First-principles data

Within DFT-r2SCAN, Ti₃VAl₂ (Cmmm, no. 65) is found to have a DOS at EF of 0.69 per eV per atom. Within r2SCAN with spin–orbit coupling, electrons in Li₅NCl₂ (R-3m, no. 166) is found to have a Seebeck coefficient α for a doping density of 1e+18/cm³ at 900 K of -652 uV/K, a Seebeck coefficient α for a doping density of 1e+19/cm³ at 900 K of -454 uV/K, a Seebeck coefficient α for a doping density of 1e+20/cm³ at 900 K of -262 uV/K and a Seebeck coefficient α for a doping density of 1e+21/cm³ at 900 K of -102 uV/K. Within DFT-PBEsol, Y₂CuNi (P4/mmm, no. 123) (remark: without LO-TO splitting) is found to have a highest phonon wavenumber at q = 0 (without LO–TO splitting) of 183 cm⁻¹. Within DFT-r2SCAN, Sr₂Cu₃Zn (Fmmm, no. 69) is found to have a distance between nearest copper atoms of 2.44 angstrom, a shortest Cu–Zn distance of 2.49 angstrom, a shortest Sr–Cu distance of 3.25 angstrom and a shortest Sr–Zn distance of 3.29 angstrom. Experiment gives Zn2SiO4 (R-3) a volume of 12.46 Å³/atom (diffraction). zinc silicate phase IV was studied in DFT-r2SCAN, where its cell volume per atom equals 11.5 Å^3/atom. Within r2SCAN+D4, Cs₆OTe₂ (P-3m1, no. 164) is found to have a cell volume per atom of 42.4 Å^3/atom. Ti₂SiGeO₈ (I-4m2, no. 119) (same cell size and shape as Hf₂SiGeO₈) was studied in DFT-r2SCAN, where its lowest zone-centre optic mode frequency (negative when imaginary) equals -54.72 cm⁻¹. Within r2SCAN shifted to the HSE06 gap, Sr₂ZnN₂ (I4/mmm, no. 139) is found to have a refractive index for 589 nm light polarised normal to the c axis of 2.33 and an index of refraction along c at a wavelength of 589 nm of 3.30. Within r2SCAN+rVV10 with HSE06 band edges, a N_Se center in KCu₂NbSe₄ (Ama2, no. 40) (at (0.25, 0.5, 0.5) on the 4b Wyckoff position) is found to have a (0/+) donor level above the valence band of 0.23 eV, a (0/+) donor level below the conduction band of 1.99 eV, a (-/0) acceptor level above the valence band of 0.72 eV and a (-/0) acceptor level below the conduction band of 1.49 eV. Within DFT-r2SCAN, PuWN3 (R3c) is found to have a Pu 6d contribution to N(EF) in states per eV per Pu atom of 0.006, a Pu 5f contribution to N(EF) in states per eV per Pu atom of 0.18, a W 5d contribution to N(EF) in states per eV per W atom of 0.014 and a N 2p contribution to N(EF) in states per eV per N atom of 0.007. Within r2SCAN+rVV10, Rb₂PoAt₆ (I4/m, no. 87) is found to have a distance to the convex hull of 0.0 meV atom⁻¹, a crystallographic density Dx of 6.49 g/cm^3 and a formation energy per atom including spin-orbit coupling of -0.670 eV per atom. a largely disordered CuLu gate electrode on hafnium oxide, with 4.5 interfacial O atoms per nm² was studied in r2SCAN with HSE06 band edges (remark: a learned potential made the glass; doubtful), where its ΦBp equals 4.483 eV. NiCuSn₄ (P4/mmm, no. 123) was studied in DFT-r2SCAN, where its N(E) within ~0.2 eV of EF equals 0.343 states/eV per atom. BaZnS₂ (Pnma, no. 62) was studied in r2SCAN+rVV10, where its cell volume per atom equals 25.7 Å^3/atom. SrHfF₆ (Fm-3m, no. 225) was studied in DFT-r2SCAN, where its net magnetization equals 0.00 μB/atom. Cs₃VCl₆·4H₂O (Immm, no. 71) was studied in r2SCAN+U, where its shortest O–H distance equals 0.99 angstrom, its shortest V–O distance equals 1.99 angstrom, its shortest H–Cl distance equals 2.06 angstrom, its shortest V–Cl distance equals 2.38 angstrom and its shortest Cs–Cl distance equals 3.46 angstrom.